DFT results

According to HSE06 with r2SCAN's spin-orbit shift, MoSeS on MoSSe has a calculated Eg(MoSSe) of 1.94 eV and a calculated Eg(MoSeS) of 1.94 eV.
At the r2SCAN shifted to the HSE06 gap level, CaMgZn2O4 in I-42m, no. 121 shows a n(0) of 1.82, an ε∞ of 3.32, an optical constant n at 589 nm of 1.86, a long-wavelength refractive-index anisotropy of 0.029, a birefringence at a wavelength of 589 nm of 0.029 and an Abbe number of 26.
According to r2SCAN, V8Mn in I4/mmm, no. 139 has an electric field gradient Vzz at Mn of 1.79 ×10²¹ V/m², a manganese electric field gradient (EFG) asymmetry parameter of 0.00, a magnitude of CQ(Mn) of 14.3 MHz and a position of the highest-frequency peak in the manganese NQR spectrum of 4.29 MHz.
At the HSE06 level, a substitutional C impurity at the Sb site in CdAlSbTe in R3m, no. 160 shows a (-1/0) thermodynamic transition level above the valence band edge of 0.05 eV and a (-1/0) thermodynamic transition level below the conduction band edge of 1.73 eV.
At the r2SCAN level, Ti2Ni2Sn in Cmmm, no. 65 shows an interband imaginary permittivity ε″ at 3 eV of 18 and an interband imaginary permittivity ε″ at 5 eV of 9.1.
At the r2SCAN+rVV10 level, Sc6Zn5Sn in Cmmm, no. 65 shows a formation energy per atom of -0.5 eV atom⁻¹.
At the GW (G0W0@r2SCAN) level, X1-LSO shows a calculated band gap of 7.2 eV. In experiments on Lu2SiO5 (C2/c), the optical gap is 6.6 eV (8 K).
At the r2SCAN level, Sc2HfAu in P4/mmm, no. 123 (same cell size and shape as Sc2HfCu) shows a softest optical mode frequency at q = 0 (negative if unstable) of 85.92 cm^-1.